Simulation summary

Zn3Mg3SSe5 (Cm, no. 8), superlattice with 1/1 periodicity | DFT-r2SCAN | mean electron effective mass 0.17 electron masses
SnScLi (F-43m, no. 216) | DFT-PBE | density 4.47 g/cm³ | energy above competing phases 230 meV/atom | cohesive energy 3.32 eV/atom | states at Fermi level 0.20 per eV per atom
HgPtCs2 (Fm-3m, no. 225) | DFT-r2SCAN | volume 37.2 Å³ per atom
LuFeB2 (Pnma) | DFT-r2SCAN | root-mean-square Fermi velocity 1.25 10⁵ m/s
Cu2ThAs2 (P-3m1, no. 164), (01-12) slab | r2SCAN+rVV10 | surface energy 0.88 J/m²
BiGaN2 (P-4m2) | DFT-PBEsol | density 8.246 g/cm³ | mean distance to the nearest neighbour 2.080 Å | lattice constant a 3.450 Å | lattice constant c 5.188 Å | mean distance from the Bi site to its 4 nearest neighbours 2.358 Å
NbLuBa2O6 (Fm-3m, no. 225) | DFT-r2SCAN (remark: without LO-TO splitting) | highest zone-center phonon frequency 805 cm⁻¹
rock-salt TaC (Fm-3m, no. 225), under uniaxial strain of +3% in the [001] direction | PET-MAD-S 1.6 (machine-learned potential) | lowest optical phonon at the zone centre (negative if imaginary) 419.2 cm⁻¹
PdHfGe (P-62m, no. 189) | DFT-r2SCAN | net magnetic moment 0.00 μB per atom
TaMgLi3O5 (Cm, no. 8) | GW (G₀W₀@r2SCAN) | theoretical band gap 6.34 eV
SnCdK2Te4 (I-42m, no. 121) | DFT-HSE06 | theoretical least direct gap 1.69 eV
Ga3Ni12Hf (P4/mmm, no. 123) | DFT-r2SCAN | volume 11.5 Å³ per atom
B2 RbBr | r2SCAN0 | theoretical least direct gap 6.58 eV | density 3.94 g/cm³ | energy above competing phases 24 meV/atom [experiment: RbBr (Fm-3m): density 3.35 g/cm³ (single crystal, 300 K); RbBr (rocksalt, Fm-3m): band gap 7.4 eV]
cryolite-type LuNa3F6, keeping the Na3ScF6 lattice | DFT-HSE06 | theoretical band gap 8.84 eV
NiCo2Si6 (P-3m1, no. 164) | DFT-PBEsol | phonon-limited resistivity at 300 K along the best direction 7.76 μΩ cm | ratio of the highest to the lowest resistivity by direction 1.25 | phonon-limited resistivity at 77 K by Ziman's formula 0.70 μΩ cm | rise of the phonon-limited resistivity with temperature at 300 K 0.421 % per K | Drude lifetime of the electrons at 300 K 18.0 fs | plasma energy in PBEsol 5.73 eV
ZnO2H2 (P212121, no. 19) | DFT-r2SCAN | formation energy -1.28 eV per atom [experiment: formation enthalpy -153.5 kcal/mol (I, 298 K, stable form)]
AlBN2 (R3m), +0.8% biaxial strain in the (0001) plane | DFT-PBEsol | transverse speed of sound in a polycrystal 6.391 km/s | elastic Debye temperature 1044 K
epsilon-InSe (P-6m2), sheet, 1 layer | PBE+D3(BJ) | cleavage energy 0.30 J/m²
CoICl (I212121, no. 24), double counting: following, kelvin: 600 | PBEsol+DMFT at 600 K with no U on the anions | magnetic ions' share of the states at the poorer edge of the gap by DMFT, taken as 0 if there is no gap or a wide band sets it 67 %
cubic ZnSe | DFT-PBEsol | bulk modulus 65 GPa [experiment: bulk modulus 62.4 GPa]
chi-Co3W | DFT-r2SCAN | volume 11.5 Å³ per atom [experiment: volume 11.69 Å³/atom (diffraction)]
Ni2B (I4/mcm, no. 140) | r2SCAN+rVV10 | net magnetic moment 0.00 μB per atom
NiW (Pm-3m, no. 221) | PET-OMat-S (machine-learned potential) (remark: without LO-TO splitting) | highest zone-center phonon frequency 46 cm⁻¹
ordered In0.75Ga0.25Te0.5S0.5 (P3m1, no. 156), biaxial ε∥ = +1.5%, (0001) plane | PBE0@PBE | theoretical band gap 1.27 eV